triclinic ZnInGaSe3S (P1, #1) by r²SCAN+rVV10 -> B_0 43 GPa
tetragonal DyMn4Al8 (I4/mmm, #139) by DFT-r2SCAN -> B_0 97 GPa
triclinic NiAlW2O8 (P1, #1) by r²SCAN+U -> B_0 205 GPa
tetragonal AGS by rVV10 -> B_0 62 GPa [lab value: bulk modulus = 66.8 GPa]
triclinic Ba3WO6 (tribarium tungstate) (P1, #1) by DFT-r2SCAN -> B_0 95 GPa
monoclinic Dy3Sc2S7 (C2/m, #12) by DFT-r2SCAN -> B_0 88 GPa
CaAgZn2Al2 (P-3m1) by DFT-r2SCAN -> B_0 63 GPa
tetragonal La2Ir4CuSn3 (P-4m2, #115) by DFT-r2SCAN -> B_0 137 GPa
monoclinic La4SiTe3 (P2/c, #13) by r²SCAN+rVV10 -> B_0 59 GPa
orthorhombic ErAlGe (Cmcm, #63) by DFT-r2SCAN -> B_0 92 GPa
rhombohedral Ca3Pt7Ga2 (R-3m, #166) by DFT-r2SCAN -> B_0 143 GPa
MnP-type IrSi (Pnma) by DFT-PBEsol -> B_0 233 GPa
Sc3PS2 (Immm) by DFT-r2SCAN -> B_0 103 GPa
hexagonal Au2Bi3 (P63/mmc, #194) by r²SCAN+rVV10 -> B_0 81 GPa
trigonal Ca10(PO4)6Te (P-3, #147) by DFT-r2SCAN -> B_0 88 GPa
pyrite-type gold diantimonide by DFT-r2SCAN -> B_0 81 GPa
trigonal SrMg5Sb4 (P-3m1, #164) by DFT-r2SCAN -> B_0 44 GPa
trigonal Ta2HfSi3C6 (P3m1, #156) by DFT-PBEsol -> B_0 199 GPa
defect chalcopyrite CdAl2Te4 (I-4) by r²SCAN+rVV10 -> B_0 33 GPa
wolframite indium orthotantalate (P2/c, #13) by PET-MAD, Reuss's bound at 300 K, on a structure that the potential relaxed and DFT didn't -> B_0 180 GPa [lab value: bulk modulus = 179 GPa (powder, X-ray diffraction under pressure)]
KCuTe (P63/mmc) by r²SCAN+rVV10 -> B_0 35 GPa
orthorhombic Ta3Nb4Au (Pmmm, #47) by DFT-r2SCAN -> B_0 192 GPa
cubic CdRhNiSn (F-43m, #216) by DFT-PBEsol -> B_0 159 GPa
monoclinic GaAlNAs (Cc, #9) by PET-OMat-S (machine-learned potential) -> B_0 103 GPa